When Rh12ScTi3 (space group P4/mmm, tetragonal) is calculated with DFT (r2SCAN), the V/N is 14.2 Å³ per atom.
When LiScSe2 (space group P-3m1, trigonal) is calculated with DFT (r2SCAN), the V/N is 20.6 Å³ per atom.
When Li3MgZn (space group R3m, rhombohedral) is calculated with DFT (r2SCAN), the V/N is 17.2 Å³ per atom.
We ran PBEsol, at 300 K with vibrations, on the crystal relaxed again in that on tetragonal magnesium difluoride and found that its V/N is 11.2 Å³ per atom. Experimentally, MgF2 (P42/mnm) has a volume of 10.73 Å³/atom (diffraction).
We ran DFT (r2SCAN) on IrO4W (space group I4_1md, tetragonal) and found that its V/N is 11.2 Å³ per atom.
When chalcopyrite cadmium germanium diarsenide (+3% uniaxial strain along [110]) is calculated with MACE-MPA-0+D3(BJ) (machine-learned potential), the V/N is 25.4 Å³ per atom.
We ran DFT (PBEsol) on As2Li2Th (space group P-3m1, trigonal) and found that its V/N is 21.7 Å³ per atom.
When P2Sc6Se3Si (space group C2/m, monoclinic) is calculated with DFT (r2SCAN), the V/N is 19.9 Å³ per atom.
When AgCa2Ge4Mn3 (space group C222, orthorhombic) is calculated with SevenNet-l3i5 (machine-learned potential), the V/N is 18.7 Å³ per atom.
We ran DFT (PBEsol) on beta-beryllium monoxide (+3% biaxial strain in the (110) plane) and found that its V/N is 7.4 Å³ per atom. Measurements on unstrained BeO (P42/mnm) find a volume of 6.97 Å³/atom (diffraction).
When Au7CaIn2Si2 (space group C2/m, monoclinic) is calculated with DFT (r2SCAN), the V/N is 21.3 Å³ per atom.
We ran r²SCAN+rVV10 on AgS3Sn2Te (space group R-3m, rhombohedral) and found that its V/N is 25.7 Å³ per atom.
When RuTaZr (space group I4mm, tetragonal) is calculated with PET-OMat-S (machine-learned potential), the V/N is 17.9 Å³ per atom.
We ran DFT (r2SCAN) on NaLa2TaO6 (space group P21/c) (+1% uniaxial strain along [100]) and found that its V/N is 13.9 Å³ per atom.
When C2H13NO12Se2U (space group P-1, triclinic) is calculated with r²SCAN+rVV10, the V/N is 10.2 Å³ per atom. As measured, C2H13NO12Se2U (P-1) has a volume of 10.96 Å³/atom (293 K, diffraction).
We ran DFT (r2SCAN) on In2Pd3Pt4 (space group C2/m, monoclinic) and found that its V/N is 16.0 Å³ per atom.
We ran DFT (r2SCAN) on C6Hf5V (space group C2/m, monoclinic) and found that its V/N is 11.9 Å³ per atom.
When AsAuCu14 (space group Amm2, orthorhombic) is calculated with DFT (r2SCAN), the V/N is 12.2 Å³ per atom.
When CrO8RbTe2 (space group P-3, trigonal) is calculated with vdW-DF2 (remark: doubtful: it relaxed to a cell whose proportions differ from the given one's by over 8%), the V/N is 17.6 Å³ per atom.
When GdLa2O3 (space group Immm, orthorhombic) is calculated with DFT (r2SCAN), the V/N is 16.2 Å³ per atom.
When IrLi2Sb (space group F-43m, cubic) is calculated with rev-vdW-DF2, the V/N is 15.6 Å³ per atom.
When Pt6Al5In3Si (space group R3) is calculated with AM05, the V/N is 17.1 Å³ per atom.
When GdRuGe (space group Pnma) is calculated with DFT (r2SCAN), the V/N is 18.9 Å³ per atom.
When Co4LiIn3 (space group P4/mmm) is calculated with r²SCAN+rVV10, the V/N is 14.1 Å³ per atom.